Q: What does r²SCAN+rVV10 give for CaSn2Se3 (space group P-3m1)?
A: The in-plane (ab) hole effective mass is 0.18 mₑ and the hole effective mass along c is 0.22 mₑ.

Q: What does r2SCAN give for Ba2CuO3 (space group Immm, No. 71)?
A: The density-of-states mass of conduction electrons is 5.0 mₑ, the CB effective density of states at room temperature is 2.8e+20 per cm³, the spacing of the two lowest conduction bands in the spin channel of the CBM is 0.90 eV, the effective mass of holes is 0.67 mₑ, the valence-band density-of-states effective mass is 2.7 mₑ and the valence-band effective DOS at room temperature is 1.1e+20 per cm³.

Q: What does r²SCAN+rVV10 give for P21 HfZrO4(10-2) on Fm-3m Al(111) (remark: an idealized interface; this method failed its lab check)?
A: The static (relaxed-ion) inverse interfacial capacitance is 0.3 m²/F and the ΔEOT (relaxed ions) is 0.1 Å.

Q: What does HSE06 give for RbAg2IrCl8 (space group P-1, No. 2)?
A: The calculated spin-resolved band gap (one channel) is 3.32 eV.

Q: What does r2SCAN give for RuIr3 (space group I4/mmm)?
A: The unscreened free-electron (Drude) plasma energy is 10.05 eV, the minimum unscreened ħω_p over polarizations is 9.90 eV, the localized surface plasmon resonance quality factor −ε1/ε2 at 633 nm is 0.59, the total solar absorptance of an opaque surface is 21 %, the visible light transmission (VLT) through a 10 nm film is 9 % and the width of the energy range where the principal components of Re ε differ in sign is 0.00 eV.

Q: What does r²SCAN with HSE06 band edges give for the point defect F(O) in Sr2Hf3O8 (space group C2/m, No. 12) (8j site at (0.1, 0.22, 0.89)) (remark: further charges may be stable)?
A: The N_unpaired (q = +1) is 0.00 and the N_unpaired (q = 0) is 1.

Task: estimate the SevenNet-l3i5 (machine-learned potential) result for KBaOH (space group P4/nmm).
Answer: lowest optical phonon frequency at Γ (imaginary shown as negative) -110.7 1/cm

As measured, SnS (Pnma) has a bulk modulus of 38.68 GPa (polycrystal, 97% dense, ultrasonic speeds).
Q: What does r²SCAN+rVV10 give for SnS (space group Amm2, No. 38)?
A: The incompressibility is 26 GPa.